When SrAg$_{2}$S$_{2}$ in I4$_{1}$/amd, No. 141 is calculated with HSE06 hybrid DFT, the calculated E$_{gap}$ is 3.03 eV. When VRh4Zn2Ge in P4/mmm is calculated with r2SCAN meta-GGA, the shear modulus is 75.9 GPa, the E is 203 GPa, the Poisson's ratio is 0.34, the density is 10.3 g cm⁻³, the bulk modulus is 212 GPa and the universal anisotropy is 0.41. When AgCuCrF$_{6}$ in C2/c, No. 15 (at T = 300 K) is calculated with r2SCAN+U, the 50% thermal conductivity accumulation frequency at 100 nm grain size is 50 cm^-1 and the 90% thermal conductivity accumulation frequency at 100 nm grain size is 207 cm^-1. We ran mBEEF on AuAlSe$_{2}$ in P2/c, No. 13 and found that its effective mass of electrons is 0.19 m_0. We ran r2SCAN meta-GGA on Li4Re3O8 in R-3m and found that its distance to the convex hull is 33 meV atom⁻¹, its cohesive energy of the solid is 5.33 eV atom⁻¹, its density is 7.93 g cm⁻³ and its spin-orbit-corrected formation energy per atom is -1.867 eV atom⁻¹. We ran r2SCAN+U on CuAl$_{2}$O$_{4}$ in I4$_{1}$/amd, No. 141 and found that its unsigned quadrupole coupling constant (QCC) of Al is 3.24 MHz, its highest ν$_{NQR}$(Al) is 0.860 MHz, its V$_{zz}$(O) is 2.39 ×10²¹ V/m², its (V$_{xx}$ − V$_{yy}$)/V$_{zz}$ at the O site is 0.64, its unsigned quadrupole coupling constant (QCC) of O is 1.48 MHz and its highest ν$_{NQR}$(O) is 0.416 MHz. We ran r2SCAN+SOC on n-type conduction in Ba$_{4}$VN$_{4}$ in P$\bar{1}$, No. 2 (remark: The undoped crystal's own electrons and holes change the coefficient by 10 μV/K or more up to 10¹⁹ per cm³ at 300 K, up to 10²⁰ at 600 K and up to 10²¹ at 900 K, and the second set's often at heavier doping and lower temperature too. Those values hang on the gap, and on giving electrons and holes the same relaxation time. r2SCAN usually makes a gap too narrow. HSE06 gives these bands a gap of 0.36 eV) and found that its Seebeck coefficient at 300 K and a carrier concentration of 1e+18 cm⁻³ is -107 μV/K, its Seebeck coefficient at 300 K and a carrier concentration of 1e+19 cm⁻³ is -289 μV/K, its Seebeck coefficient at 300 K and a carrier concentration of 1e+20 cm⁻³ is -165 μV/K and its Seebeck coefficient at 300 K and a carrier concentration of 1e+21 cm⁻³ is -56 μV/K. In experiments on NaTaO3 (perovskite), the band gap is 4.0 eV (undoped photocatalyst). We ran r2SCANh on pyrochlore NaTaO$_{3}$ and found that its calculated E$_{gap}$ is 4.03 eV. We ran r2SCAN+rVV10 on Sr3AlP3 in Cmce (at 600 K) and found that its phonon frequency below which 50% of the heat is carried is 38 cm^-1 and its phonon frequency below which 90% of the heat is carried is 92 cm^-1. We ran r2SCAN meta-GGA on Sr$_{2}$Pt$_{4}$Al$_{3}$Si in P$\bar{4}$m2, No. 115 and found that its elastic tensor component C$_{11}$ is 163 GPa, its elastic tensor component C$_{12}$ is 64.6 GPa, its elastic tensor component C$_{13}$ is 96.1 GPa, its elastic tensor component C$_{33}$ is 150 GPa, its elastic tensor component C$_{44}$ is 41.2 GPa and its elastic tensor component C$_{66}$ is -0.1 GPa. When TiIr in P4/mmm, No. 123 is calculated with TPSS, the electronic density of states near the Fermi level (within about 0.4 eV) is 0.933 states/eV per atom. We ran r2SCAN meta-GGA on BaZn$_{2}$(AsO$_{4}$)$_{2}$ in R$\bar{3}$, No. 148 (at T = 300 K) and found that its median heat-carrier speed in the least thermally conductive direction is 1.5 km/s and its median lifetime of heat-carrying phonons along the direction of lowest thermal conductivity is 8.4 ps. When n-type conduction in Cs$_{6}$OCl$_{4}$ in R$\bar{3}$c, No. 167 is calculated with r2SCAN+SOC, the Seebeck coefficient at 900 K and a carrier concentration of 1e+18 cm⁻³ is -527 μV/K, the Seebeck coefficient at 900 K and a carrier concentration of 1e+19 cm⁻³ is -331 μV/K and the Seebeck coefficient at 900 K and a carrier concentration of 1e+20 cm⁻³ is -149 μV/K. When BaSi(PO$_{4}$)$_{2}$ in C2/m, No. 12 is calculated with derived from diffusion Monte Carlo on cohesion (with LDA's fixed nodes) and from the RPA on formation and cohesion (on r2SCAN's orbitals), the cohesive-energy deficit in the random-phase approximation (RPA) is 0.29 eV atom⁻¹. When La$_{Ca}$ in CaY$_{2}$S$_{4}$ in Pnma, No. 62 (optimal growth conditions for forming the defect) is calculated with r2SCAN with HSE06 band edges (remark: further charges may be stable), the formation energy at the VBM for charge state +1 is -2.39 eV and the formation energy at the VBM for charge state 0 is 0.04 eV. When LaAuZnP$_{2}$ in P3m1, No. 156 (constrained to the LaAuZnAs$_{2}$ lattice) is calculated with PET-OMat-S (machine-learned potential) (remark: without LO-TO splitting), the top zone-centre optical mode is 232 cm^-1. When SnBiSb in P3m1, No. 156 is calculated with r2SCAN+rVV10, the unsigned quadrupole coupling constant (QCC) of Sb is 24.4 MHz and the highest ν$_{NQR}$(Sb) is 7.33 MHz. We ran r2SCAN+rVV10 on TiZrVTe$_{6}$ in Cm, No. 8 and found that its formation energy from the elements is -0.77 eV atom⁻¹. We ran r2SCAN meta-GGA on CaZn$_{2}$GaGe in Imm2, No. 44 and found that its unsigned quadrupole coupling constant (QCC) of Ga is 17.9 MHz, its highest ν$_{NQR}$(Ga) is 10.2 MHz, its V$_{zz}$(Ge) is 2.72 ×10²¹ V/m², its (V$_{xx}$ − V$_{yy}$)/V$_{zz}$ at the Ge site is 0.15, its unsigned quadrupole coupling constant (QCC) of Ge is 12.9 MHz and its highest ν$_{NQR}$(Ge) is 2.15 MHz. In the lab, K2SO4 (Pnma) shows a volume of 15.36 Å³/atom (200 K, diffraction). We ran r2SCAN meta-GGA on β-K$_{2}$SO$_{4}$ and found that its atomic volume is 15.3 Å³/atom. When interstitial O in SrSn(PO4)2 in C2/c is calculated with r2SCAN with HSE06 band edges, the zero-phonon line (ZPL) for hole capture at q = -1 is 3.40 eV, the reorganization energy for hole capture by the q = -1 defect is 2.47 eV, the vertical emission energy for radiative hole capture by the -1 state is 0.93 eV and the full width at half maximum of the emission band at 300 K for hole capture at charge -1 is 0.91 eV. We ran HSE06 hybrid DFT on Y$_{4}$N$_{2}$S$_{3}$ in Pnnm, No. 58 and found that its calculated minimum direct energy gap is 2.45 eV and its calculated band gap including spin-orbit coupling is 2.12 eV. We ran r2SCAN meta-GGA on SrY$_{2}$Si$_{3}$O$_{10}$ in P2$_{1}$/m, No. 11 and found that its n-type DOS effective mass is 0.49 m_0, its N$_{c}$ at 300 K is 8.5e+18 cm^-3, its energy separation between the two lowest conduction bands is 0.70 eV, its effective hole mass is 5.4 m_0, its valence band DOS mass is 6.0 m_0 and its valence-band effective DOS at 300 K is 3.7e+20 cm^-3. When BaSbSe2F in P4/nmm is calculated with r2SCAN+rVV10, the Se 4p PDOS per atom integrated over occupied states is 4.7, the occupied Se 4p band centre relative to the VBM is -2.16 eV, the F 2p PDOS per atom integrated over occupied states is 5.7 and the occupied F 2p band centre relative to the VBM is -4.78 eV.